Calculations on N1 Sn1 Zr2 (space group R-3m) with r²SCAN yield a theoretical density of 7.489 g cm⁻³, a mean nearest-neighbor separation of 2.483 Å, a lattice parameter a of 3.309 Å, a unit cell dimension c of 22.10 Å and a mean distance between the zirconium site and the 3 closest atoms of 2.275 Å. With r²SCAN+SOC, we obtain for Co4 Fe1 Sc1 (space group F-43m) an orbital moment μ_L of Sc for spins parallel to the a axis of -0.016 μB, an orbital moment μ_L of Fe for spins parallel to the a axis of 0.075 μB and an orbital moment μ_L of Co for spins parallel to the a axis of 0.087 μB. With HSE06+D3, we obtain for claudetite I (As2O3) an average volume per atom of 15.8 A^3/atom. As measured, it has a volume of 15.30 Å³/atom (diffraction). With r²SCAN+rVV10, we obtain for In2BiSe (space group I41/amd) an elastic modulus c11 of 110 GPa, an elastic modulus c12 of 25.1 GPa, an elastic modulus c13 of 28.3 GPa, an elastic modulus c33 of 118 GPa, an elastic modulus c44 of 15.7 GPa and an elastic modulus c66 of 20.5 GPa. With r²SCAN+rVV10, we obtain for AlSi6As (space group R3m) a formation enthalpy of 0.01 eV atom⁻¹. With r²SCAN, we obtain for Pt2Si on AlGaN2(0001) an interface energy per unit area of 1.63 J/m². With r²SCAN+rVV10, we obtain for C2/c SrSiO3(100) on Fd-3m Gd2Sn2O7(110), fit 2 a work of interfacial separation of 1.03 J/m², a minimum atom–atom distance between film and substrate of 1.98 Å and an interfacial dipole energy of -0.437 eV. With PBEsol, we obtain for Al1 Nb1 O4 (space group I4_1md) a minimum optical phonon frequency ω_min at the Γ point (imaginary modes negative) of 68.21 1/cm, a mean high-frequency relative permittivity of 5.256, a linear CTE α_avg (300 K) of 6.072 10⁻⁶/K, a CTE perpendicular to c at 300 K of 4.783 10⁻⁶/K, a linear expansion coefficient α_∥c at 300 K of 8.649 10⁻⁶/K and a mode-averaged Grüneisen parameter at T = 300 K of 1.372.